SrLaAsSe (space group No. 160), nitrogen substitutional on selenium, in the growth that favours it most | r²SCAN+rVV10 with HSE06 band edges | formation energy with Fermi level in mid gap 1.07 eV
SiH$_3$Br (space group No. 36) | DFT (LDA) | theoretical band gap 3.98 eV
AgNiIrF$_6$ (space group No. 163) | r²SCAN+U and HSE06 | static permittivity 4.8
BaSrHfSnO6 (space group F-43m), electrons | r²SCAN with spin–orbit coupling | highest power factor over relaxation time (300 K) 6.2 ×10¹⁰ W/(m K² s) | highest power factor over relaxation time (600 K) 21 ×10¹⁰ W/(m K² s) | highest power factor over relaxation time (900 K) 40 ×10¹⁰ W/(m K² s)
KLiCeBr$_6$ (space group No. 163) | r²SCAN+rVV10 | energy above hull 21 meV/atom | cohesive energy 3.56 eV/atom | density 3.65 g/cm³
chalcopyrite MgSiN$_2$ | DFT-r2SCAN (remark: without LO-TO splitting) | top optical phonon 887 cm⁻¹ [lab value: MgSiN2 (wurtzite-derived orthorhombic, Pna21): highest zone-centre phonon 1026 cm⁻¹ (powder, Raman)]
La$_2$Ni$_4$AuAs$_3$ (space group No. 115) | DFT-r2SCAN | density 8.93 g/cm³
C$_8$H$_{12}$CoN$_2$O$_4$S (space group No. 26), (100) surface, top layer H, then N, from the bulk band edges | r²SCAN+rVV10 | surface ionization energy 5.25 eV
Sc$_5$Pt$_4$Cu (space group No. 123) | DFT-r2SCAN | colour CIELAB (L*) 75 | colour CIELAB (a*) 4 | colour CIELAB (b*) 32 | colour CIELAB (C*) 32
La$_2$Y$_2$Si$_2$O (space group No. 139) | DFT-r2SCAN | mean Bader basin volume (La) 26.9 Å³ | mean Bader basin volume (Y) 15.2 Å³ | mean Bader basin volume (Si) 36.4 Å³ | mean Bader basin volume (O) 12.9 Å³
W(110) on Ta2C(01−12) (anti-CdI2 structure) | r²SCAN+rVV10 | work of separation 4.34 J/m² | work of adhesion (at most twice the metal's surface energy) 4.34 J/m² | contact angle 84 degrees | spacing 2.07 Å
Ca2[B3O3(OH)6](OH)·3H2O (space group P-1) | DFT-r2SCAN | elastic constant (C24) -4.5 GPa | elastic constant (C25) 2.3 GPa | elastic constant (C26) -4.8 GPa | elastic constant (C34) 1.0 GPa | elastic constant (C35) 6.9 GPa | elastic constant (C36) 1.7 GPa
KAgInBr$_6$ (space group No. 149) | r²SCAN+rVV10 | magnetisation 0.040 T | spin polarisation at Fermi level -100 %
NiPd3Al4Pb4 (space group P-43m) | PET-OMat-S (machine-learned potential) | shear modulus (Hill average) 16.17 GPa | Young's modulus (Hill average) 45.65 GPa | highest zone-centre vibration of the computed cell 209.1 cm⁻¹ | energy of mixing from NiAlPb and PdAlPb in the F-43m structure -1.055 meV/atom | Poisson's ratio (Hill average) 0.412 | longitudinal speed of sound in a polycrystal 3.530 km/s
La3Rh3Bi4 (space group I-43d) | r²SCAN+rVV10 | absorption of a small sphere in water (400 to 700 nm) 15 μm²/μm³ | absorption of a small sphere in water (700 to 1350 nm) 7.5 μm²/μm³
Ge, potassium in an interstitial position | DD-RSH-CAM | transition level above valence band (+1/0) 0.69 eV | transition level below conduction band (+1/0) 0.00 eV
monoclinic RbK2Tl3Br6 (space group C2/m, No. 12) | r²SCAN+rVV10 | electron density of states mass 0.45 m_e | effective density of conduction states at 300 K 7.6e+18 per cm³ | distance to the next conduction band 0.40 eV | hole mass 2.9 m_e | hole density of states mass 2.8 m_e | effective density of valence states at 300 K 1.2e+20 per cm³
Sc$_3$Au$_5$ (space group No. 189) | DFT-r2SCAN | field gradient Vzz (Sc) 2.32 ×10²¹ V/m² | field gradient's asymmetry (Sc) 0.09 | quadrupole coupling size (Sc) 12.4 MHz | highest NQR line (Sc) 2.65 MHz
La$_2$Ni$_2$Al (space group No. 15) | DFT-r2SCAN | absorption of a small sphere in water (400 to 700 nm) 14 μm²/μm³ | absorption of a small sphere in water (700 to 1350 nm) 4.4 μm²/μm³
LaScCu2Ga2 (space group P-3m1) | DFT-r2SCAN | resistivity times mean free path along worst axis 19.8 ×10⁻¹⁶ Ω m²
Y$_3$Co$_2$Ga (space group No. 123), -1.5% biaxial strain in the (001) plane | AM05 (remark: doubtful) | net moment 0.15 μB per atom
La$_3$Ru$_2$Pd (space group No. 123) | DFT-r2SCAN | mean interband ε2 from 800 to 2500 nm 37
YBi(PO$_4$)$_2$ (space group No. 119), chlorine substitutional on oxygen, site 8i at 0.32 0 0.1 | r²SCAN with HSE06 band edges | transition level above valence band (+1/-1) 3.79 eV | transition level below conduction band (+1/-1) 2.46 eV
BaPd$_8$P$_4$ (space group No. 87) | DFT-r2SCAN | shear modulus 32.7 GPa | Young's modulus 90.7 GPa | Poisson ratio 0.39 | density 8.20 g/cm³ | hydrostatic bulk modulus 133 GPa | universal anisotropy index 0.31
Sr$_3$Mg$_2$In$_4$ (space group No. 12) | DFT-r2SCAN | width of hyperbolic range 0.00 eV | mean interband ε2 from 800 to 2500 nm 30
ScAgAlSn (space group No. 47) | DFT-r2SCAN | volume 19.4 Å³ per atom
fcc Ar (space group No. 225), at 2 GPa | r²SCAN+D3(BJ) | mean electron mass 0.50 electron masses [lab value: Ar (solid, Fm-3m) at ambient pressure: electron mass 0.45 m_e (from Wannier series of methyl iodide impurity, impurity absorption spectra)]
BaCo$_4$B$_4$ (space group No. 86) | r²SCAN with spin–orbit coupling | orbital moments (spins along a, Co) 0.013 μB
WCu$_2$Ag (space group No. 123) | optB88-vdW | density of states within about 0.2 eV of the Fermi level 0.561 states/eV per atom | mean Fermi velocity 4.660 10⁵ m/s
Mg4Rh2Ag3 (space group P-3m1) | DFT (LDA) | density of states within about 0.2 eV of the Fermi level 0.318 states/eV per atom
MgAgSn (space group No. 194) | DFT-HSE06 (remark: doubtful: it relaxed to a cell whose proportions differ from the given one's by over 8%) | volume 21.8 Å³ per atom
AlSb$_2$S$_4$Br (space group No. 12) | r²SCAN+rVV10 | bulk modulus 36 GPa